Calculated properties

* Zr4AlC2S (space group P-6m2): r2SCAN EPC constant λ 0.21, partial λ of the lowest three phonon branches relative to λ_tot 34 %, superconducting critical temperature T_c 0.00 K, T_c (anisotropic) 0.00 K, phonon-enhanced Sommerfeld coefficient 5.0 mJ/(K² mol of formula units), total DOS at the Fermi level (both spins) 0.22 per eV per atom
* trigonal V6C5: PBEsol EPC constant λ 0.34, partial λ of the lowest three phonon branches relative to λ_tot 4 %, superconducting critical temperature T_c 0.16 K, T_c (anisotropic) 0.19 K, Tc (McMillan) 0.18 K, Tc (Allen-Dynes) 0.18 K
* Zr3CuO (space group Cmcm): r2SCAN EPC constant λ 0.73, partial λ of the lowest three phonon branches relative to λ_tot 42 %, superconducting critical temperature T_c 4.4 K, T_c (anisotropic) 4.6 K, Tc (McMillan) 4.8 K, Tc (Allen-Dynes) 5.0 K
* hexagonal barium platinum antimonide (BaPtSb) (space group P-6m2): PBEsol+SOC EPC constant λ 0.87, partial λ of the lowest three phonon branches relative to λ_tot 69 %, superconducting critical temperature T_c 3.5 K, T_c (anisotropic) 3.7 K, Tc (McMillan) 3.7 K, Tc (Allen-Dynes) 3.9 K; vs experimental value: superconducting temperature = 1.64 K (by heat capacity, on single crystals)
* orthorhombic yttrium cobalt germanide (YCoGe2) (space group Cmcm): r2SCAN EPC constant λ 0.41, partial λ of the lowest three phonon branches relative to λ_tot 26 %, superconducting critical temperature T_c 0.30 K, T_c (anisotropic) 0.35 K, Tc (McMillan) 0.35 K, Tc (Allen-Dynes) 0.35 K
* tetragonal Sc-Ti-Cu-In compound ScTiCu4In2 (space group P4/mmm): r2SCAN EPC constant λ 0.20, partial λ of the lowest three phonon branches relative to λ_tot 28 %, superconducting critical temperature T_c 0.00 K, T_c (anisotropic) 0.00 K, phonon-enhanced Sommerfeld coefficient 6.1 mJ/(K² mol of formula units), total DOS at the Fermi level (both spins) 0.27 per eV per atom
* Pd5HgAs (space group P4/mmm): PBEsol+SOC EPC constant λ 0.19, partial λ of the lowest three phonon branches relative to λ_tot 27 %, superconducting critical temperature T_c 0.00 K, T_c (anisotropic) 0.00 K, phonon-enhanced Sommerfeld coefficient 7.2 mJ/(K² mol of formula units), total DOS at the Fermi level (both spins) 0.37 per eV per atom
* cubic calcium nickel silicide (Ca3Ni4Si4) (space group I-43m): r2SCAN EPC constant λ 0.37, partial λ of the lowest three phonon branches relative to λ_tot 11 %, superconducting critical temperature T_c 0.20 K, T_c (anisotropic) 0.23 K, Tc (McMillan) 0.22 K, Tc (Allen-Dynes) 0.23 K
* B19 WIr (space group Pmma): PBEsol+SOC EPC constant λ 0.41, partial λ of the lowest three phonon branches relative to λ_tot 30 %, superconducting critical temperature T_c 0.41 K, T_c (anisotropic) 0.54 K, Tc (McMillan) 0.45 K, Tc (Allen-Dynes) 0.46 K
* ScZrSnC (space group P63mc): PBEsol+SOC EPC constant λ 0.18, partial λ of the lowest three phonon branches relative to λ_tot 17 %, superconducting critical temperature T_c 0.00 K, T_c (anisotropic) 0.00 K, phonon-enhanced Sommerfeld coefficient 2.8 mJ/(K² mol of formula units), total DOS at the Fermi level (both spins) 0.25 per eV per atom
* orthorhombic zirconium titanium nitride (ZrTi3N4) (space group Cmmm): r2SCAN EPC constant λ 0.82, partial λ of the lowest three phonon branches relative to λ_tot 31 %, superconducting critical temperature T_c 13 K, T_c (anisotropic) 13 K, Tc (McMillan) 14 K, Tc (Allen-Dynes) 15 K
* tetragonal scandium bismuth telluride (Sc5Bi4Te) (space group I4/m): r2SCAN EPC constant λ 0.16, partial λ of the lowest three phonon branches relative to λ_tot 7 %, superconducting critical temperature T_c 0.00 K, T_c (anisotropic) 0.00 K, phonon-enhanced Sommerfeld coefficient 8.0 mJ/(K² mol of formula units), total DOS at the Fermi level (both spins) 0.29 per eV per atom